Calculated properties

LaRhSiN (P4/nmm) | r2SCAN+SOC | density of electronic states g(E) within roughly 0.2 eV on either side of the Fermi level: 0.327 states/eV per atom
BaCaRh₂Ge₂ (P4mm) | LDA | density of electronic states g(E) within roughly 0.2 eV on either side of the Fermi level: 0.602 states/eV per atom
NbGeO₄ (Cmmm), -2% biaxial strain parallel to (001) | SCAN | density of electronic states g(E) within roughly 0.2 eV on either side of the Fermi level: 0.222 states/eV per atom
Rh₄NiAu (P4/mmm) | LDA (VWN) | density of electronic states g(E) within roughly 0.2 eV on either side of the Fermi level: 1.644 states/eV per atom
(010)-oriented Ca₆Pt₅Ag surface (Cmmm), slab thickness = 14.6 Å | HSE06 | density of electronic states g(E) within roughly 0.2 eV on either side of the Fermi level: 0.161 states/eV per atom
Ir₂NiGe₄, slab cut parallel to the (001) plane, roughly 11 angstroms thick, using the ordered phase's crystallographic axes, outermost iridium atoms replaced by ruthenium | HSE06 | density of electronic states g(E) within roughly 0.2 eV on either side of the Fermi level: 0.405 states/eV per atom
ScZrIn (I4mm) | PBEsol+SOC | density of electronic states g(E) within roughly 0.2 eV on either side of the Fermi level: 0.723 states/eV per atom | avg. Fermi velocity v_F: 3.295 10⁵ m/s
(10-10)-oriented Mg₅In surface (R32), slab thickness = 9.5 Å | MS1 | density of electronic states g(E) within roughly 0.2 eV on either side of the Fermi level: 0.427 states/eV per atom
AgBrCl (P21/m), +2% uniaxial strain along [010] | LDA | density of electronic states g(E) within roughly 0.2 eV on either side of the Fermi level: 0.704 states/eV per atom
TaMoCo₄Al₂ (P4/mmm), -1.5% biaxial strain parallel to (001) | PBEsol | density of electronic states g(E) within roughly 0.2 eV on either side of the Fermi level: 0.730 states/eV per atom | spin polarisation near the Fermi level: -18.62 % | maximum atom-resolved spin moment: 0.929 Bohr magnetons | strain energy: 3.315 meV per atom | average in-plane stress (tensile positive): -2.071 GPa
Ta₃NbW₄ (P4/mmm) | LDA | density of electronic states g(E) within roughly 0.2 eV on either side of the Fermi level: 0.654 states/eV per atom
SrLaAuIn (F-43m) | r²SCAN | density of electronic states g(E) within roughly 0.2 eV on either side of the Fermi level: 0.702 states/eV per atom | avg. Fermi velocity v_F: 4.497 10⁵ m/s | polarization-averaged intraband plasma energy: 4.446 eV | (ρλ)_avg over directions: 14.83 10⁻¹⁶ Ω m²
VPt4Pd2 (C2/m), (001) surface, 12.2 Å film | r2SCAN+SOC | density of electronic states g(E) within roughly 0.2 eV on either side of the Fermi level: 1.081 states/eV per atom
WIr3 (Pm-3m) | PBEsol | density of electronic states g(E) within roughly 0.2 eV on either side of the Fermi level: 0.691 states/eV per atom | avg. Fermi velocity v_F: 4.674 10⁵ m/s
(100)-oriented VPd₅Au₂ surface (I4/mmm), slab thickness = 9.8 Å | HSE06 | density of electronic states g(E) within roughly 0.2 eV on either side of the Fermi level: 0.286 states/eV per atom | spin polarisation near the Fermi level: 24.74 % | maximum atom-resolved spin moment: 1.969 Bohr magnetons
TmMn2Ge2 (I4/mmm), +3% biaxial strain in the (110) plane, other dimensions held | HSE03 | density of electronic states g(E) within roughly 0.2 eV on either side of the Fermi level: 0.298 states/eV per atom | spin polarisation near the Fermi level: -41.20 % | maximum atom-resolved spin moment: 3.767 Bohr magnetons [experiment: unstrained TmMn2Ge2 (I4/mmm): ordered moment = 6.63 μB (polycrystal, for Tm, 2 K, neutron powder diffraction)]
TaNiGa₂ (P4/mmm) | PBEsol | density of electronic states g(E) within roughly 0.2 eV on either side of the Fermi level: 0.513 states/eV per atom | Hill shear modulus: 81.07 GPa | Young's modulus E in the Hill approximation: 211.1 GPa | elastic modulus C11: 259.6 GPa | elastic modulus C12: 140.3 GPa | elastic modulus C13: 131.7 GPa
FeIr₂Ga (Fm-3m), at p = 6 GPa | LDA | density of electronic states g(E) within roughly 0.2 eV on either side of the Fermi level: 0.728 states/eV per atom | avg. Fermi velocity v_F: 2.623 10⁵ m/s | spin polarisation near the Fermi level: -62.02 % | maximum atom-resolved spin moment: 2.946 Bohr magnetons
MgHfAs2 (R-3m), (11-20) surface, 5.7 Å film | HSE06 | density of electronic states g(E) within roughly 0.2 eV on either side of the Fermi level: 0.300 states/eV per atom
Cu₂Ni₃Sn₂ (C2/m) | SCAN | density of electronic states g(E) within roughly 0.2 eV on either side of the Fermi level: 0.559 states/eV per atom
Mn₂SnTe₄ (Cmmm) | HSE06 (remark: not the ground state) | density of electronic states g(E) within roughly 0.2 eV on either side of the Fermi level: 0.146 states/eV per atom | maximum atom-resolved spin moment: 4.602 Bohr magnetons
Zr₂ZnN (R-3m) | mBEEF | density of electronic states g(E) within roughly 0.2 eV on either side of the Fermi level: 0.492 states/eV per atom | avg. Fermi velocity v_F: 3.711 10⁵ m/s
Ag2SnSbS4 (P2/m) | rMS-RPBEl | density of electronic states g(E) within roughly 0.2 eV on either side of the Fermi level: 0.207 states/eV per atom
(11-20)-oriented PtAgBi₆ surface (R-3), slab thickness = 3.5 Å | PBEsol | density of electronic states g(E) within roughly 0.2 eV on either side of the Fermi level: 0.448 states/eV per atom